r²SCAN+rVV10, harmonic predicts that Th₃Ni₃Sb₄ (#220) (element: Sb) has a first phonon band gap edge ratio from r2SCAN (upper/lower, 1 when there is no gap) of 1.04, a r2SCAN zero-point vibrational energy of 24.3 meV per atom, a vibrational contribution to the entropy at 298 K using the r²SCAN functional of 383 J/(mol K), a mean vibration frequency of antimony atoms with the r²SCAN meta-GGA of 136 cm⁻¹, a r²SCAN average force constant of antimony of 142 N/m and a 1D u_rms(Sb) at 0 K (r2SCAN) of 0.0335 Å.

PBEsol gives Ga₃AlP₄ (#160) an entropy at 298.15 K of 198.00 J/(mol K).

PET-OMAD-S (machine-learned potential) predicts that TaNbC₂ (#164) has a softest optical mode frequency at q = 0 (negative if unstable) of 130.1 cm⁻¹, an average linear thermal expansion coefficient at room temperature of 6.102 10⁻⁶/K, a linear thermal expansion coefficient perpendicular to the c axis at room temperature of 8.759 10⁻⁶/K, a CTE ∥ c at room temperature of 0.789 10⁻⁶/K, a macroscopic Grüneisen parameter at room temperature of 1.846 and an isobaric heat capacity Cp at room temperature of 76.92 J/(mol K).

PBEsol gives TlBiS₂ (#166) a softest optical mode frequency at q = 0 (negative if unstable) of 43.11 cm⁻¹, an average linear thermal expansion coefficient at room temperature of 19.29 10⁻⁶/K, a macroscopic Grüneisen parameter at room temperature of 1.802, an isobaric heat capacity Cp at room temperature of 99.32 J/(mol K) and an entropy at 298.15 K of 178.92 J/(mol K).

PBEsol predicts that Heusler LuNi2Sn (Fm-3m) has a softest optical mode frequency at q = 0 (negative if unstable) of 100.6 cm⁻¹, an average linear thermal expansion coefficient at room temperature of 14.72 10⁻⁶/K, a macroscopic Grüneisen parameter at room temperature of 2.284, an isobaric heat capacity Cp at room temperature of 101.24 J/(mol K) and an entropy at 298.15 K of 158.92 J/(mol K).

PET-MAD, harmonic (on a structure that the potential relaxed and DFT didn't) predicts that SrAgIn3 (I4mm) (element: Sr) has an edge ratio ν_high/ν_low of the lowest-lying vibrational band gap predicted by an ML potential (1 for a gapless spectrum) of 1.19, a ZPE (MLIP) of 17.5 meV per atom, a vibrational contribution to the entropy at T = 298 K (ML potential) of 236.5 J/(mol K), a MLIP harmonic CV(298 K) of 122.5 J/(mol K), an average vibrational frequency of Sr from a machine-learning potential of 85 cm⁻¹ and an rms displacement of Sr along one axis at 298 K from a machine-learned potential of 0.127 Å.

r²SCAN, harmonic, at constant volume predicts that calcite-type AlBO₃ has a molar heat capacity at constant volume at 298 K (harmonic, r²SCAN) of 69.0 J/(mol K).

PET-OMAD-S (machine-learned potential) gives Mg₃Sb₂ (#164) (at 1 GPa) a softest optical mode frequency at q = 0 (negative if unstable) of 76.86 cm⁻¹, an average linear thermal expansion coefficient at room temperature of 15.85 10⁻⁶/K, a linear thermal expansion coefficient perpendicular to the c axis at room temperature of 10.23 10⁻⁶/K, a CTE ∥ c at room temperature of 27.08 10⁻⁶/K, a macroscopic Grüneisen parameter at room temperature of 1.440 and an isobaric heat capacity Cp at room temperature of 120.45 J/(mol K). Experiment gives Mg3Sb2 (P-3m1) at ambient pressure a linear thermal expansion coefficient of 22.3 10⁻⁶/K (polycrystal, 300 to 773 K, dilatometry) and a heat capacity of 120 J/(mol K) (290 to 373 K). Experiment gives Mg3Sb2 (trigonal, CaAl2Si2-type, P-3m1) at ambient pressure a linear thermal expansion coefficient of 18.8 10⁻⁶/K (in the basal plane, 299 to 770 K, multi-temperature synchrotron powder XRD) and a linear thermal expansion coefficient of 24.2 10⁻⁶/K (along c, 299 to 770 K, multi-temperature synchrotron powder XRD).

a learned potential, harmonic, at constant volume, on a structure that the potential relaxed and DFT didn't gives GaMoO₄ (#12) a MLIP harmonic CV(298 K) of 108.0 J/(mol K).

a learned potential, harmonic, on a structure that the potential relaxed and DFT didn't predicts that Cs₄Pb₃F₁₀ (#7) has an edge ratio ν_high/ν_low of the lowest-lying vibrational band gap predicted by an ML potential (1 for a gapless spectrum) of 1, a ZPE (MLIP) of 25.2 meV per atom and a vibrational contribution to the entropy at T = 298 K (ML potential) of 734 J/(mol K).

PET-MAD, harmonic, on a structure that the potential relaxed and DFT didn't predicts that ScZnAl (#74) has an edge ratio ν_high/ν_low of the lowest-lying vibrational band gap predicted by an ML potential (1 for a gapless spectrum) of 1, a ZPE (MLIP) of 36.8 meV per atom and a vibrational contribution to the entropy at T = 298 K (ML potential) of 86.4 J/(mol K).

PBEsol, quasi-harmonic to first order, at constant pressure gives ThTiO4 (I41/amd) a molar heat capacity Cp at room temperature using the PBEsol functional of 117.0 J/(mol K).

a learned potential, quasi-harmonic to first order, at constant pressure, on a structure that the potential relaxed and DFT didn't gives HoPd₂Pb (#225) a heat capacity at constant pressure at 300 K by a learned potential of 102.8 J/(mol K).

PBEsol, quasi-harmonic to first order, at constant pressure, with the electrons' part, if any gives PtZnGa (#216) a molar heat capacity Cp at room temperature using the PBEsol functional of 73.8 J/(mol K).

r²SCAN+rVV10, harmonic, at constant volume predicts that NiPdSb₂ (#164) (element: Sb) has a molar heat capacity at constant volume at 298 K (harmonic, r²SCAN) of 95.6 J/(mol K).

PBEsol, harmonic predicts that LaCoGe₃ (#107) (element: La) has a ratio of upper to lower edge frequency of the lowest phonon band gap (PBEsol, 1 if no gap) of 1, a ZPE (PBEsol) of 30.4 meV per atom, a S_vib (298 K, PBEsol) of 169.0 J/(mol K), a phonon band centre of the La sublattice (DFT-PBEsol) of 112 cm⁻¹, a lanthanum mean force constant ⟨F⟩ calculated with PBEsol of 113 N/m and a DFT-PBEsol per-axis ⟨u²⟩^(1/2) of La at T = 0 K of 0.0348 Å.

PET-OMAD-S (machine-learned potential) gives TaHfC₂ (#166) an entropy at 298.15 K of 81.16 J/(mol K).

r²SCAN, harmonic, at constant volume predicts that BaPtHI (#160) (element: Ba) has a molar heat capacity at constant volume at 298 K (harmonic, r²SCAN) of 81.6 J/(mol K).

PET-MAD corrected by r²SCAN, by thermodynamic integration gives Nb₅Si₃ (#140) a Tm of 2724 K, a heat of fusion by a potential corrected by DFT of 408.8 kJ/mol and a volume change on melting (DFT-corrected potential) of 7.0 %. In the lab, Nb5Si3 (I4/mcm) shows a melting point of 2753 K (β).

PBEsol gives Y₂ScInN₄ (#99) an entropy at 298.15 K of 171.84 J/(mol K).

PBEsol predicts that L10 AuCu (#123) has a softest optical mode frequency at q = 0 (negative if unstable) of 158.6 cm⁻¹, an average linear thermal expansion coefficient at room temperature of 14.14 10⁻⁶/K, a macroscopic Grüneisen parameter at room temperature of 2.599, an isobaric heat capacity Cp at room temperature of 50.14 J/(mol K) and an entropy at 298.15 K of 80.02 J/(mol K). As measured, AuCu (phase not stated) has a heat capacity of 11.9 cal/(mol K) (298.15 K) and a standard entropy of 19.1 cal/(mol K) (298.15 K). As measured, AuCu (ordered, face-centred tetragonal, P4/mmm) has a linear thermal expansion coefficient of 13.3 10⁻⁶/K (293 K).

a learned potential, harmonic, at constant volume, on a structure that the potential relaxed and DFT didn't predicts that CaBe₃O₄ (#40) has a MLIP harmonic CV(298 K) of 117.6 J/(mol K).

r²SCAN, quasi-harmonic to first order, at constant pressure gives TiWRe₂ (#225) a CP (r²SCAN, T = 300 K) of 94.0 J/(mol K).

PET-OMAD-S (machine-learned potential) gives chalcopyrite GaAlN₂ a softest optical mode frequency at q = 0 (negative if unstable) of 207.0 cm⁻¹, an average linear thermal expansion coefficient at room temperature of 3.518 10⁻⁶/K, a macroscopic Grüneisen parameter at room temperature of 0.782, an isobaric heat capacity Cp at room temperature of 66.88 J/(mol K) and an entropy at 298.15 K of 55.24 J/(mol K).

PBEsol predicts that Al₃PSb₂ (#156) has a softest optical mode frequency at q = 0 (negative if unstable) of 44.26 cm⁻¹, an average linear thermal expansion coefficient at room temperature of 3.449 10⁻⁶/K, a linear thermal expansion coefficient perpendicular to the c axis at room temperature of 3.879 10⁻⁶/K, a CTE ∥ c at room temperature of 2.588 10⁻⁶/K, a macroscopic Grüneisen parameter at room temperature of 0.444 and an isobaric heat capacity Cp at room temperature of 133.68 J/(mol K).

PBEsol, harmonic, at constant volume gives MoCuBeB₂ (#119) a constant-volume heat capacity at 298 K (PBEsol, harmonic approximation) of 90.0 J/(mol K).

PBEsol, harmonic gives BaTe₃ (#113) a ratio of upper to lower edge frequency of the lowest phonon band gap (PBEsol, 1 if no gap) of 1, a ZPE (PBEsol) of 15.5 meV per atom, a S_vib (298 K, PBEsol) of 199.2 J/(mol K) and a constant-volume heat capacity at 298 K (PBEsol, harmonic approximation) of 98.4 J/(mol K).

PBEsol, harmonic predicts that LiCa₂Pt₂ (#71) has a ratio of upper to lower edge frequency of the lowest phonon band gap (PBEsol, 1 if no gap) of 1.16, a ZPE (PBEsol) of 32.1 meV per atom and a S_vib (298 K, PBEsol) of 178.0 J/(mol K).

PBEsol, harmonic gives RbCdSb (#187) (element: Rb) a ratio of upper to lower edge frequency of the lowest phonon band gap (PBEsol, 1 if no gap) of 1, a ZPE (PBEsol) of 15.3 meV per atom, a S_vib (298 K, PBEsol) of 156.0 J/(mol K), a phonon band centre of the Rb sublattice (DFT-PBEsol) of 60 cm⁻¹, a rubidium mean force constant ⟨F⟩ calculated with PBEsol of 19 N/m and a DFT-PBEsol per-axis ⟨u²⟩^(1/2) of Rb at T = 0 K of 0.0592 Å.

PBEsol predicts that CaIrSi₃ (#107) has a softest optical mode frequency at q = 0 (negative if unstable) of 139.8 cm⁻¹, an average linear thermal expansion coefficient at room temperature of 9.265 10⁻⁶/K, a macroscopic Grüneisen parameter at room temperature of 1.504, an isobaric heat capacity Cp at room temperature of 114.10 J/(mol K) and an entropy at 298.15 K of 138.15 J/(mol K).

PBEsol predicts that B1 PbSe has an average linear thermal expansion coefficient at room temperature of 19.74 10⁻⁶/K, a macroscopic Grüneisen parameter at room temperature of 2.213, an isobaric heat capacity Cp at room temperature of 51.08 J/(mol K) and an entropy at 298.15 K of 101.60 J/(mol K). In the lab, PbSe (Fm-3m) shows a linear thermal expansion coefficient of 19.4 10⁻⁶/K (cubic, 300 K), a Grüneisen parameter of 1.65 (NaCl type), a heat capacity of 50.3 J/(mol K) (NaCl type, 300 K) and a standard entropy of 105 J/(mol K) (298.15 K).

PBEsol predicts that InP has an average linear thermal expansion coefficient at room temperature of 4.495 10⁻⁶/K, a macroscopic Grüneisen parameter at room temperature of 0.609, an isobaric heat capacity Cp at room temperature of 45.32 J/(mol K) and an entropy at 298.15 K of 64.54 J/(mol K). Measurements on it find a linear thermal expansion coefficient of 4.5 10⁻⁶/K (300 K), a Grüneisen parameter of 0.6 (high-temperature value, thermal expansion), a heat capacity of 45.4 J/(mol K) (sphalerite, 298.2 K) and a standard entropy of 59.8 J/(mol K) (298 K).